Crystal  Symmetry  System  Functional  Remark  Result  observed
GaAs (gallium(III) arsenide)  P4₂/mnm  +3.6% biaxial strain in the (001) plane  PET-OMat-S (machine-learned potential)  without LO-TO splitting  highest Γ-point phonon frequency 248 1/cm  unstrained GaAs (F-43m): highest zone-centre phonon = 267.5 cm⁻¹ (zone-centre TO phonon)
K₂Mo₂O₇ (dipotassium dimolybdate)  P1̄  -  r2SCAN  -  elastic stiffness constant C45 3.5 GPa; elastic stiffness constant C46 -3.3 GPa; elastic stiffness constant C56 -7.1 GPa  -
V-Ni-Pt compound VNiPt  Pmmn  -  r2SCAN  -  Fermi-level DOS including spin-orbit effects 0.69 per eV per atom; cohesive energy Ec including the spin-orbit interaction 5.19 eV/atom  -
Mg2MnO4  P4122  -  r²SCAN+U and HSE06  signs depend on the cell's orientation  piezoelectric charge constant (d14) -0.2 pC/N  -
Al₂MoO₆ (aluminum molybdenum oxide)  P4₂/mnm  free carriers (electrons)  r²SCAN + SOC  The undoped crystal's own electrons and holes change the coefficient by 10 μV/K or more up to 10¹⁸ per cm³ at 900 K, and the second set's often at heavier doping and lower temperature too. Those values hang on the gap, and on giving electrons and holes the same relaxation time. r2SCAN usually makes a gap too narrow. HSE06 gives these bands a gap of 2.21 eV  maximum power factor divided by relaxation time at 300 K 5.2 ×10¹⁰ W/(m K² s); maximum power factor divided by relaxation time at 600 K 14 ×10¹⁰ W/(m K² s); maximum power factor divided by relaxation time at 900 K 23 ×10¹⁰ W/(m K² s)  -
CaPtO3  Cmcm  -  r2SCAN  -  lattice thermal conductivity κa at 300 K from r2SCAN BTE calculations 46.63 W/(m K); κ_lat,b (300 K, BTE, r2SCAN) 12.19 W/(m K); lattice thermal conductivity κL in the c direction at 300 K from the phonon BTE with the r2SCAN functional 22.04 W/(m K); phonon mean free path at which the normalized cumulative κL reaches 0.5 (BTE with r2SCAN, T = 300 K) 48.5 nm; directionally averaged lattice thermal conductivity κl at 300 K for a monoisotopic composition (Peierls–Boltzmann equation, r2SCAN) 27.35 W/(m K); Γ_4ph/Γ_total of heat-carrying phonons at 300 K (r2SCAN, BTE) 4.6 %  -
ThCr2Si2-type SrCo₂Si₂  I4/mmm  -  r2SCAN  without LO-TO splitting  highest Γ-point phonon frequency 402 1/cm  -
Ta₃AlC₂ MAX phase  -  -  OFR2  -  density of electronic states g(E) within roughly 0.4 eV on either side of the Fermi level 0.193 states/eV per atom  -